{"formula": "Rh2O3(II)-type In2O3", "xc": "r²SCAN", "highest mode slope [cm-1/GPa]": 4.8, "highest mode Gruneisen parameter": 1.41, "least Gruneisen parameter of modes from 50 cm-1": 0.1, "bulk modulus [GPa]": 183, "lab value": "In2O3 (Ia-3): bulk modulus 184 GPa (powder, synchrotron XRD in diamond anvil cell at room temperature)"}
{"formula": "amorphous Si19.4Al12.7La5.2O56.4N6.3", "xc": "r2SCAN+rVV10", "remark": "a learned potential made the glass; this method failed its lab check; its conductivities tend to be low", "Allen-Feldman thermal conductivity at 300 K [W/(m K)]": 0.849, "thermal diffusivity at 300 K [mm²/s]": 0.430}
{"formula": "CuSbAsO6", "sg": "C2/c", "xc": "r²SCAN", "elastic constant (C44) [GPa]": 37.6, "elastic constant (C55) [GPa]": 30.8, "elastic constant (C66) [GPa]": 88.1, "elastic constant (C15) [GPa]": -16.4, "elastic constant (C25) [GPa]": 9.2, "elastic constant (C35) [GPa]": 6.8}
{"formula": "weberite-type Gd3NbO7", "sg": "Cmcm", "case": "neutral O vacancy, Wyckoff position 16h (0.2, 0.38, 0.53), in the O-rich limit", "xc": "r²SCAN", "unrelaxed formation energy [eV]": 6.59, "change of net moment [μB]": 0.0}
{"formula": "Rh3Cu2In", "sg": "P4/mmm", "xc": "PBEsol", "lowest optical phonon at the zone centre (negative if imaginary) [cm⁻¹]": 107.6}
{"formula": "LiIn2S3I", "sg": "Cm", "xc": "HSE12s", "calculated smallest direct gap [eV]": 2.373}
{"formula": "Nb4AlC3 MAX phase", "xc": "r²SCAN", "calculated band gap [eV]": 0.0, "lab value": "band gap 0 eV (Ti4AlN3 type, metallic, no gap)"}
{"formula": "TlCdIBr2", "sg": "P21/m", "xc": "r2SCAN+rVV10", "calculated band gap [eV]": 3.0}
{"formula": "orthorhombic AlInN2 (010) [wurtzite (10-10)] on top of rhombohedral NaInS2 (10-14)", "xc": "r2SCAN+rVV10", "work of separation [J/m²]": 0.90, "shortest distance across [Å]": 2.23, "interface dipole [eV]": 0.22}
{"formula": "PtCu5Al2", "sg": "Pbam", "xc": "r²SCAN", "interband ε2 (3 eV)": 10, "interband ε2 (5 eV)": 6.4}
{"formula": "SrPt2As2", "sg": "P21/c", "xc": "r²SCAN", "states at Fermi level with spin-orbit coupling [per eV per atom]": 0.54}
{"formula": "La4FeIn", "sg": "Immm", "xc": "r²SCAN", "states at the Fermi level per eV per atom of its element (La 5d)": 0.78, "states at the Fermi level per eV per atom of its element (La 4f)": 0.087, "states at the Fermi level per eV per atom of its element (Fe 3d)": 0.39, "states at the Fermi level per eV per atom of its element (In 5s)": 0.022, "states at the Fermi level per eV per atom of its element (In 5p)": 0.33}